Computed values

We ran r2SCAN on tetragonal Ir1 La5 Se4 (#87) and found that its volume is 28.7 Å³ per atom.
We ran HSE06 on monoclinic Ir1 Ni2 Pt1 Sc2 (#15) and found that its volume is 15.1 Å³ per atom.
We ran SCAN on CrOCl (Pmmn) and found that its volume is 16.2 Å³ per atom.
When orthorhombic Al1 Pd3 Zn2 Zr3 (#38) is calculated with r2SCAN, the volume is 17.4 Å³ per atom.
We ran r2SCAN on Ti7Al6 (I4/mmm) and found that its volume is 16.2 Å³ per atom.
We ran r²SCAN+D3(BJ) on monoclinic S6 Sn1 V2 (#12) (spin polarization neglected) and found that its volume is 19.3 Å³ per atom.
When triclinic Co1 Ir3 La18 Ni2 (#2) is calculated with PBEsol, the volume is 32.6 Å³ per atom.
When hR24-WB3 (R-3m) is calculated with r2SCAN, the volume is 9.1 Å³ per atom.
Experiment gives CoAs2 (P21/c) a volume of 15.42 Å³/atom (diffraction). When monoclinic CoAs$_2$ is calculated with r2SCAN, the volume is 15.3 Å³ per atom.
We ran r2SCAN on Sr2ZnGa (Fm-3m) and found that its volume is 29.2 Å³ per atom.
We ran PET-OMat-S (machine-learned potential) on rhombohedral ordered Mg$_{0.5}$Cd$_{0.5}$S$_{0.75}$Se$_{0.25}$ (#160) and found that its volume is 25.5 Å³ per atom.
When Rb2U3WO12 (C2/m) is calculated with r²SCAN+U, the volume is 18.4 Å³ per atom.
When hexagonal Au2 Ba1 Ge1 (#194) is calculated with HISS, the volume is 26.0 Å³ per atom.
We ran r²SCAN+rVV10 on Bi4Te5S (R-3m) and found that its volume is 33.4 Å³ per atom.
When unstrained CoPt3 (Pm-3m) is measured, the volume is 14.06 Å³/atom (diffraction). When CoPt3 (C2/m) (+1.2% biaxial strain in the (001) plane) is calculated with r2SCAN, the volume is 14.6 Å³ per atom.
We ran r2SCAN on trigonal O9 Sr4 Ta2 (#165) and found that its volume is 15.3 Å³ per atom.
In the lab, B1 Ni2 (I4/mcm) shows a volume of 8.82 Å³/atom (diffraction). We ran r²SCAN+rVV10 on tetragonal B1 Ni2 (#140) and found that its volume is 8.5 Å³ per atom.
We ran r2SCAN on tetragonal Sc1 Si1 V1 (#129) and found that its volume is 16.6 Å³ per atom.
We ran r²SCAN+rVV10 on AcCuTe2 (P21/c) and found that its volume is 29.8 Å³ per atom.
We ran rev-vdW-DF2 on Rh2CuSi (Fm-3m) and found that its volume is 12.8 Å³ per atom.
As measured, unstrained C6H8O4 (P1) has a volume of 9.21 Å³/atom (293 K, diffraction). When triclinic C$_6$H$_8$O$_4$ (#1) ((010) biaxial strain, ε = +2.4%) is calculated with PET-OMAD-S+D3(BJ) (machine-learned potential), the volume is 8.7 Å³ per atom.
We ran r2SCAN on orthorhombic Cu5 Mn1 Pd6 (#65) and found that its volume is 13.5 Å³ per atom.
When orthorhombic Al2 Se1 Te2 (#44) is calculated with r²SCAN+rVV10, the volume is 29.8 Å³ per atom.
Experimentally, YAg (Pm-3m) has a volume of 23.70 Å³/atom (diffraction). We ran mBEEF on CsCl-type YAg and found that its volume is 24.0 Å³ per atom.